tetragonal SRO327, +2% (110) biaxial strain / MACE-MPA-0 (machine-learned potential) / total energy per atom referenced to zero strain 6.807 meV per atom / average in-plane normal stress (+ tensile, − compressive) 3.961 GPa
(110) SnGe3Te4 surface (space group Pmn21, #31), terminated by Te over Ge, from the bulk band edges / HSE / E_vac − E_VBM 4.51 eV
SnTa3S6 (space group P63/mcm), electrons / HSE06 + spin-orbit coupling / S at carrier concentration 1e+18 cm⁻³ and T = 900 K 28 μV/K / S at carrier concentration 1e+19 cm⁻³ and T = 900 K 28 μV/K / S at carrier concentration 1e+20 cm⁻³ and T = 900 K 29 μV/K / S at carrier concentration 1e+21 cm⁻³ and T = 900 K 36 μV/K
Ti4CO (space group P2/m, #10) / DFT-LDA / lowest zone-center optical phonon frequency (negative if imaginary) 183.7 cm-1
La3V4Fe3 (space group P-3m1, #164) / r²SCAN / E_form 0.06 eV/atom
CsRb3Pt2Bi4 (space group Amm2) / PET-OMat-S (machine-learned potential) / modulus of rigidity (Hill average) 3.79 GPa / Hill-averaged Young's modulus 10.40 GPa / highest Γ-point phonon frequency of the simulation cell 170.1 cm-1 / Voigt-Reuss-Hill Poisson ratio ν_VRH 0.373 / polycrystalline longitudinal sound velocity 1.688 km s⁻¹ / transverse wave speed c_T in a polycrystalline solid 0.759 km s⁻¹
C7H13Cl2N (space group P212121), at 2 GPa / PET-OMAD-S+D3(BJ) (machine-learned potential) / cell volume per atom 7.9 Å^3/atom; vs measured: C7H13Cl2N (P212121) at ambient pressure: volume 9.96 Å³/atom (293 K, diffraction)
2H-molybdenum(IV) sulfide, interstitial platinum, at the allowed chemical potentials that minimize its formation energy / r2SCAN+rVV10 with HSE06 band edges (remark: further charges may be stable) / formation energy (E_F = E_g/2) 1.82 eV
Rh5InGa4 (space group P4/mmm, #123) / r²SCAN / Im ε_inter at ħω = 0.5 eV 20 / Im ε_inter at ħω = 0.75 eV 25 / Im ε_inter at ħω = 1 eV 27 / Im ε_inter at ħω = 1.25 eV 24 / Im ε_inter at ħω = 1.5 eV 19 / Im ε_inter at ħω = 2 eV 14
glassy Bi-Ga-Al-Te-O (cation ratio Bi:Ga:Al:Te = 25:15:11:49) / r2SCAN+rVV10 (remark: a learned potential made the glass) / density 6.023 g/cm³ / modulus of elasticity 48.859 GPa / mean number of nearest neighbours around a cation 4.447 / average bond length 2.044 Å / formation energy E_f -1.491 eV/atom
Rb2CdZnCl6 (space group R-3) / r2SCAN+rVV10 shifted to the HSE06 gap / n(0) 1.79 / high-frequency dielectric constant ε_∞ 3.21 / refractive index at 589 nm 1.83 / optical birefringence (λ → ∞) 0.004 / birefringence value (Δn) at λ = 589 nm 0.004 / Abbe number V_d 31
Y2PtCu (space group P21/m, #11) / r²SCAN / DOS(E_F) 0.58 per eV per atom
YSiGe (space group P6/mmm, #191), (1,1) superlattice / PET-OMAD-S (machine-learned potential) / cell volume per atom 19.8 Å^3/atom
Rh2AuBi2 (space group P4/mbm) / r²SCAN / distance between the nearest rhodium and bismuth atoms 2.77 Å / distance between the nearest rhodium and gold atoms 2.85 Å
VAu4 (space group I4/mmm), -3% biaxial strain in the (001) plane / HSE / cell volume per atom 16.4 Å^3/atom
CdAuCF6 (space group P21), no spin / r2SCAN+rVV10 / density 5.92 g/cm³ / atomization energy per atom 3.88 eV/atom / density of states at the Fermi energy 0.039 per eV per atom